Computed values

orthorhombic Sc2AuAl3 (space group Pmm2) by DFT (r2SCAN) → V/N 18.4 Å^3/atom
Ca2GeSe3 (space group Immm) by r2SCAN+rVV10 → m_e* along b 0.059 m₀, electron effective mass along a 1.4 m₀, electron effective mass along [001] 8.6 m₀
rhombohedral SnVS2 (space group R-3m) by DFT (r2SCAN) → intraband plasma frequency 3.67 eV, root mean square (RMS) electron velocity on the Fermi surface 4.45 ×10⁵ m/s, ρλ 21.1 ×10⁻¹⁶ Ω m², lowest free-carrier plasma energy 1.56 eV, largest principal plasma frequency 4.36 eV, ρ_0λ along the best axis 15.9 ×10⁻¹⁶ Ω m²
HfGeO4 (space group P21/c) by DFT (r2SCAN) → V/N 10.8 Å^3/atom [expt.: HfGeO4 (I41/a): volume 10.34 Å³/atom (diffraction)]
tetragonal YBiOS2 (space group P4/nmm) by r2SCAN+rVV10 → hole effective mass in the ab plane 0.11 m₀, c-axis hole mass m_h,c 26 m₀
cristobalite-type BPO4 (space group I-4) by DFT (PBE) → high-frequency dielectric constant ε_∞ 2.61 [expt.: electronic permittivity 2.7 (tetragonal I-4, single crystal, in the basal plane, 300 K, FTIR reflectivity)]
tetragonal Zr4RuZn3 (space group P4/mmm) by DFT (r2SCAN) → interband part of Im ε(ω) at a photon energy of 3 eV 15, interband part of Im ε(ω) at a photon energy of 5 eV 8.3
orthorhombic La4PTe3 (space group Cmmm) by hybrid DFT (HSE06) (remark: doubtful: it includes the strain energy of another functional's geometry) → ΔE_f -1.86 eV per atom
triclinic Hf2Ta7C6 (space group P1) by DFT (PBEsol) → electronic DOS in a window of about ±0.4 eV centered on the Fermi energy 0.281 states/eV per atom
K3VO3 (space group C2/m) by r2SCAN+U → calculated E_g 0.92 eV
monoclinic Cs3LaSb2Te6 (space group C2/m) by r2SCAN+rVV10 → average QTAIM atomic volume of Cs 40.8 Å³, average QTAIM atomic volume of La 24.2 Å³, average QTAIM atomic volume of Sb 25.8 Å³, average QTAIM atomic volume of Te 47.6 Å³
tetragonal KHfSb (space group P4/nmm) by DFT (r2SCAN) → transport spin polarization (negative if minority spins dominate) 0.00 %, ω_p,min over all directions 0.23 eV, max. eigenvalue of the ω_p tensor 1.95 eV, ρλ figure of merit 56.0 10⁻¹⁶ Ω m², resistivity × electron MFP, best axis 37.8 10⁻¹⁶ Ω m², root-mean-square Fermi speed ⟨v_F²⟩^(1/2) 2.38 10⁵ m/s
YSiF7 (space group P21/c) by DFT (r2SCAN) → average QTAIM atomic volume of Y 11.7 Å³, average QTAIM atomic volume of Si 2.3 Å³, average QTAIM atomic volume of F 13.3 Å³
TaMoN (space group P4/nmm) by DFT (r2SCAN) → mean on-site force constant Φ_ii of Ta 268 N/m, mean on-site force constant Φ_ii of Mo 328 N/m, mean on-site force constant Φ_ii of N 238 N/m
orthorhombic CaHoCuS3 (space group Cmcm) by DFT (r2SCAN) → average QTAIM atomic volume of Ca 13.8 Å³, average QTAIM atomic volume of Ho 14.7 Å³, average QTAIM atomic volume of Cu 12.9 Å³, average QTAIM atomic volume of S 27.0 Å³
Sr6FeIr2O12 (space group C2/m) by r2SCAN+U → elastic modulus c11 228 GPa, elastic modulus c12 112 GPa, elastic modulus c13 80.6 GPa, elastic modulus c22 226 GPa, elastic modulus c23 82.1 GPa, elastic modulus c33 250 GPa
ErCoO3 perovskite by r2SCAN+U (remark: 4f levels left out) → convex hull distance ΔE_hull 0.0 meV per atom, calculated density 9.08 g/cc
orthorhombic LaYAlGe (space group Amm2) by DFT (r2SCAN) → bare Drude plasma energy 2.79 eV, lowest of the three principal unscreened plasma energies 2.03 eV, energy of the lowest-lying plasmon 13.02 eV, solar-weighted absorptance of an optically thick sample 53 %, luminous transmittance of a 10 nm thick film 29 %, hyperbolic bandwidth 0.00 eV
pyrite-type NiS2 (space group Pa-3) by DFT (r2SCAN) → average linear thermal expansion coefficient at 300 K 11.4 ×10⁻⁶ K⁻¹, mean coefficient of linear thermal expansion from 300 to 1000 K 12.2 ×10⁻⁶ K⁻¹, direction-averaged linear thermal expansivity at 300 K from a full quasi-harmonic calculation 11.9 ×10⁻⁶ K⁻¹, Grüneisen parameter γ at 300 K 1.33, (∂P/∂T)_V at 300 K 3.1 MPa/K, relative volume increase due to zero-point motion 0.62 % of volume
rhombohedral Eu3SbO6 (space group R-3) by hybrid DFT (HSE06) → calculated E_g 0.00 eV
ferroelectric orthorhombic HfO2, Ni dopant on a Hf site by r2SCAN with HSE06 band edges (remark: further charges may be stable) → no. of unpaired e⁻ (charge -4) 0.00
orthorhombic LaNi (space group Cmcm) by DFT (r2SCAN) → Δa/a_0 in percent at a ΔV/V_0 of 1% 0.24, percent change in lattice parameter b per 1% change in volume 0.77, % change in c per 1% change in cell volume -0.01
KCl(100)/InAs(110), fit 2 by r2SCAN+rVV10 → interface separation energy 0.198 J/m^2, minimum distance across the interface d_min 2.75 angstrom, potential step due to the interface dipole -1.05 eV
monoclinic Ag2CdGeTe4 (space group Pc) by Boltzmann equation in r2SCAN → proportion of κ_L due to wave-like phonon tunnelling at 300 K (Boltzmann equation, r2SCAN) 11.50 %, ratio of κ_L in the most conductive direction to that in the least conductive at 300 K (Boltzmann transport, r²SCAN) 1.20, lowest directional κ_L at 300 K (r2SCAN, phonon BTE) 0.78 W m⁻¹ K⁻¹, ⟨Γ/ω⟩ (phonon BTE, r2SCAN, 300 K) 5.35 %, orientation-averaged phonon thermal conductivity at 300 K from r²SCAN Boltzmann transport calculations 0.86 W m⁻¹ K⁻¹
cubic NbNi5 (space group F-43m) by DFT (r2SCAN) → Fermi-level DOS projected onto Nb 4d orbitals (per eV per Nb atom) 0.35, Fermi-level DOS projected onto Ni 3d orbitals (per eV per Ni atom) 0.59
rhombohedral Bi2Se3 (space group R-3m) by r2SCANh, Reuss's bound, as under hydrostatic pressure → K_0 20 GPa [expt.: bulk modulus 53 GPa (rhombohedral tetradymite, 300 K, high-pressure powder XRD)]
monoclinic Au4InAl (space group C2/m) by DFT (r2SCAN) → intraband plasma frequency 7.32 eV, root mean square (RMS) electron velocity on the Fermi surface 11.7 ×10⁵ m/s, ρλ 11.4 ×10⁻¹⁶ Ω m², lowest free-carrier plasma energy 7.05 eV, largest principal plasma frequency 7.47 eV, ρ_0λ along the best axis 11.1 ×10⁻¹⁶ Ω m²
F-43m AlP(110) on P-3m1 Cs2PtC2(10-10) by r2SCAN+rVV10 → interface separation energy 0.342 J/m^2, minimum distance across the interface d_min 3.59 angstrom, potential step due to the interface dipole 2.67 eV
tetragonal MgMo4Ir5 (space group P4/mmm) by DFT (r2SCAN) → interband part of Im ε(ω) at a photon energy of 3 eV 25, interband part of Im ε(ω) at a photon energy of 5 eV 13
(010) CaGeO3 wollastonite surface (space group P-1), Ge termination above CaO, from the bulk band edges by hybrid DFT (HSE06) → surface ionisation energy 6.93 eV
monoclinic SrCaY2Se4 (space group P2/m) by r2SCAN+rVV10 (remark: metallic, and in good metals electrons carry most of the heat) → ratio of bulk modulus to shear modulus 1.60, longitudinal acoustic velocity 4.92 km s⁻¹, transverse acoustic velocity 2.87 km s⁻¹, average sound velocity 3.19 km s⁻¹, T_Debye 322 K, κ_L,min 0.69 W m⁻¹ K⁻¹
(11-24) hexagonal Sr2CuAgAs2 surface (space group P-6m2), Sr2CuAgAs2 termination above Sr2CuAgAs2, from the bulk band edges by DFT (r2SCAN) → surface ionisation energy 3.05 eV